Pb₈O₃(B₂O₅)(BO₃)₂ [Aea2, orthorhombic] was studied in DFT-HSE06, where its computed band gap equals 3.61 eV. 1T-SnSe2 [P-3m1] (+1.5% uniaxial strain along [11-20]) was studied in HSE06+D3(BJ), where its computed band gap equals 1.05 eV. Experiment gives unstrained SnSe2 (P-3m1) a band gap of 1.0 eV. Na2PbNiF8 [Cmmm] was studied in r2SCAN+U, where its computed band gap equals 1.73 eV. CsSb₂F₇ [C2/c, monoclinic] was studied in DFT-HSE06, where its computed band gap equals 5.65 eV. Within DFT-HSE06, Nb₂O₅ [Pmma, orthorhombic] (biaxially strained by -2% in the (001) plane) is found to have a computed band gap of 2.82 eV. Measurements on unstrained Nb2O5 (phase not stated) find a band gap of 3.49 eV. NbPt₂SSe₅ [P3m1, trigonal] (under 2 GPa) was studied in GFN1-xTB (tight binding), where its computed band gap equals 0.00 eV. Zr₅N₆ [P6₃/mmc, hexagonal] was studied in DFT-r2SCAN, where its computed band gap equals 0.00 eV. Within DFT-HSE06, MoTeCl₃O₂F₃ [Cm, monoclinic] is found to have a computed band gap of 4.25 eV. Within DFT-HSE06, Tl₂ZnBr₃Cl [P2₁/m, monoclinic] is found to have a computed band gap of 4.16 eV. LiBaPaTe₃ [P2₁/m, monoclinic] was studied in DFT-HSE06, where its computed band gap equals 0.00 eV. MnPt₂Cu₅ [Pbam, orthorhombic] was studied in DFT-r2SCAN, where its computed band gap equals 0.00 eV. In₃GaP₄ [P4̄m2, tetragonal] was studied in DFT-HSE06, where its computed band gap equals 1.58 eV. Experiment gives In0.75Ga0.25P (P63mc) a band gap of 1.6 eV (nanostructure, 10 K, photoluminescence assigned to band-to-band emission).